First-principles data

Compound & Space group & Case & measured & Method & Remark & Result \\
\hline
HfVTe4 & P2/m & - & - & r2SCAN+rVV10 & - & Hf 5d orbital occupancy per atom 2.9; V 3d orbital occupancy per atom 3.8; centroid of the occupied V 3d PDOS (EF = 0) -1.59 eV; Te 5s orbital occupancy per atom 1.8; centroid of the occupied Te 5s PDOS (EF = 0) -10.98 eV; Te 5p orbital occupancy per atom 4.3 \\
Al4ZnAu3Sr2 & P-4m2 & - & - & DFT-r2SCAN & - & absorptive part of the interband relative permittivity at 0.5 eV 63; absorptive part of the interband relative permittivity at 0.75 eV 44; absorptive part of the interband relative permittivity at 1 eV 26; absorptive part of the interband relative permittivity at 1.25 eV 20; absorptive part of the interband relative permittivity at 1.5 eV 20; absorptive part of the interband relative permittivity at 2 eV 15 \\
Co2RhSc3Ge3 & Amm2 & - & - & SevenNet-l3i5 (machine-learned potential) & - & arithmetic mean of the Voigt and Reuss shear moduli 42.05 GPa; isotropic Young's modulus in the Voigt–Reuss–Hill (VRH) scheme 114.1 GPa; νH 0.357; polycrystalline P-wave velocity 5.317 km/s; polycrystalline shear wave velocity 2.507 km/s; Debye temperature derived from elastic moduli 334.6 K \\
berndtite (SnS2) & P-3m1 & free holes & - & r2SCAN + SOC & - & Seebeck coefficient at 900 K and a carrier concentration of 1e+18 cm⁻³ 843 μV K⁻¹; Seebeck coefficient at 900 K and a carrier concentration of 1e+19 cm⁻³ 645 μV K⁻¹; Seebeck coefficient at 900 K and a carrier concentration of 1e+20 cm⁻³ 448 μV K⁻¹; Seebeck coefficient at 900 K and a carrier concentration of 1e+21 cm⁻³ 259 μV K⁻¹ \\
Ag2In2SeS3 & C2 & - & - & G0W0 from r2SCAN & - & minimum direct gap from r²SCAN-based G₀W₀ 1.34 eV; r2SCAN-based G0W0 direct–fundamental gap difference 0.00 eV \\
ordered TeBr0.5Cl0.5 (40-3) surface & C2/m & - & - & r2SCAN+rVV10 & - & specific surface energy 0.2 J m-2 \\
C34H32N4O8Zn2 & P-1 & - & - & r2SCAN+rVV10 & - & 300 K effective density of valence-band states NV 1.9e+21 cm^-3; energy spacing of the two uppermost valence bands 0.00 eV \\
VTe2 & R3m & - & - & PBEsol+DMFT & - & largest lasting magnetic moment of any d shell in the paramagnetic regime 0.776 μB; max. d-shell μ_inst 2.019 μB; quasiparticle mass renormalisation 1.777 \\
UBa2Na2O2S4 & P-1 & - & - & DFT-r2SCAN & - & average Bader volume per Na atom 9.6 Å^3; average Bader volume per Ba atom 26.4 Å^3; average Bader volume per U atom 16.1 Å^3; average Bader volume per O atom 15.3 Å^3; average Bader volume per S atom 34.7 Å^3 \\
Al3Ir2Mn & P4/mmm & - & - & DFT-r2SCAN & - & formation energy -0.8 eV atom⁻¹ \\
CuRh3Sr2Sb4 & P-4m2 & - & - & DFT-r2SCAN & - & PDOS(EF) of strontium 4d orbitals per eV per atom of Sr 0.35; PDOS(EF) of rhodium 4d orbitals per eV per atom of Rh 0.60; PDOS(EF) of copper 3d orbitals per eV per atom of Cu 0.14; PDOS(EF) of antimony 5s orbitals per eV per atom of Sb 0.051; PDOS(EF) of antimony 5p orbitals per eV per atom of Sb 0.41 \\
CaYIrGe2 & C2/m & - & - & DFT-r2SCAN & - & Drude plasma frequency 3.12 eV; RMS Fermi velocity 4.85 ×10⁵ m/s; ρ0 × λ 26.9 ×10⁻¹⁶ Ω m²; minimum plasma energy ħω_p 1.36 eV; highest plasma frequency ωp in any direction 4.61 eV; ρλ product along the best axis 13.3 ×10⁻¹⁶ Ω m² \\
Al3O4 & C2/m & - & - & DFT-r2SCAN & - & volume 10 Å3/atom \\
AuRbO2 & Cmcm & - & - & DFT-r2SCAN & - & average phonon frequency of the Rb atoms 85 1/cm; average phonon frequency of the Au atoms 147 1/cm; average phonon frequency of the O atoms 429 1/cm \\
W3UK2O12 & R-3m & - & - & DFT-HSE06 & - & maximum absolute local magnetic moment on U (atomic-sphere integration) 1.10 μB; maximum absolute local magnetic moment on W (atomic-sphere integration) 0.13 μB \\
Sn2AuAgBa & I-4m2 & - & - & DFT-r2SCAN & - & Ba 5p orbital occupancy per atom 6.0; centroid of the occupied Ba 5p PDOS (EF = 0) -13.70 eV; Ag 4d orbital occupancy per atom 9.8; centroid of the occupied Ag 4d PDOS (EF = 0) -5.02 eV; Au 5d orbital occupancy per atom 9.7; centroid of the occupied Au 5d PDOS (EF = 0) -4.65 eV \\
Wadsley–Roth Nb9O25P & I-4 & O-site N, Wyckoff site 8g, x = 0.05, y = 0.12, z = -0.0, growth conditions minimizing the defect's E_form & - & r2SCAN with HSE06 band edges & By its imaginary polar vibration the perfect crystal would distort at 0 K, and these numbers are for the undistorted form & ΔEf(q = +3) with the Fermi energy at the VBM -3.19 eV; ΔEf(q = +2) with the Fermi energy at the VBM -1.48 eV; ΔEf(q = 0) with the Fermi energy at the VBM 2.71 eV; ΔEf(q = -1) with the Fermi energy at the VBM 4.34 eV \\
TiBaCsF6 & Imma & - & - & r2SCAN+U shifted to the HSE06 gap & - & refractive index at 589 nm for light polarized along a 1.48; refractive index n along [010] at λ = 589 nm 1.51; RI at 589 nm (along c) 1.51 \\
Ag (111) on TeO3 (0001) & - & - & - & r2SCAN+rVV10 & this method failed a lab check: work of separation & interface separation energy 2.31 J m-2 \\
WBaS4 & P2_1/c & - & - & r2SCAN+rVV10 & - & conduction-band effective mass 1.90 mₑ \\
Zn3Pt2Sr2 & C2/m & - & - & DFT-r2SCAN & - & Re εr at 633 nm wavelength -8.5; absorptive part ε2 of the complex permittivity for 633 nm light 11 \\
CaF2 & Fm-3m & - & volume 13.59 Å³/atom (298 K, diffraction) & AM05 & - & volume 14 Å3/atom \\
C18H7F5 & C2/c & - & - & r2SCAN+rVV10 & - & minimum C–H interatomic distance 1.08 angstrom; smallest carbon–carbon separation d_min 1.21 angstrom; minimum C–F interatomic distance 1.33 angstrom \\
Sr3Ga2O6 & I4/mmm & - & - & DFT-r2SCAN & - & volume 14 Å3/atom \\
Al (100)/CaSe (100) contact & - & - & - & r2SCAN+rVV10 with HSE06 band edges & this method failed a lab check: a barrier's change between two metals on one substrate & n-type barrier height 1.14 eV; p-type barrier height 1.71 eV \\
WGa2Zn3Li6S12 (111) surface & P222 & - & - & DFT-r2SCAN & - & specific surface energy 0.4 J m-2 \\
NiTiP2 & P4/nmm & - & - & DFT-r2SCAN & - & volume 13 Å3/atom \\
Y2AlGe2 & P4/mbm & - & - & DFT-r2SCAN & - & volume 21 Å3/atom \\
RhCsSe2 & P-3m1 & neutral native Rh interstitial, 36-atom cell, chemical potentials of the pure elements & - & DFT (LDA) & doubtful: it includes the strain energy of another functional's geometry & energy of formation 2.1 eV \\
In3CaNa3Cl8 & R-3m & - & - & r2SCAN+rVV10 & - & electron DOS effective mass 0.60 mₑ; effective density of states in the conduction band at 300 K 1.2e+19 cm^-3; ΔE to next CB 0.80 eV; effective mass of holes 1.4 mₑ; m*_DOS,h 3.3 mₑ; 300 K effective density of valence-band states NV 1.5e+20 cm^-3 \\
IrNbSe4 & Pmn2_1 & - & - & r2SCAN+rVV10 & - & G 22.8 GPa; Young's modulus E 58.6 GPa; Poisson coefficient 0.28; mass density 7.61 g/cm³; hydrostatic bulk modulus 35.2 GPa; elastic anisotropy (universal index) 7.7 \\
Th2AmO6 & P-3m1 & - & - & DFT-r2SCAN & - & minimum Am–O interatomic distance 2.28 angstrom; minimum Th–O interatomic distance 2.37 angstrom \\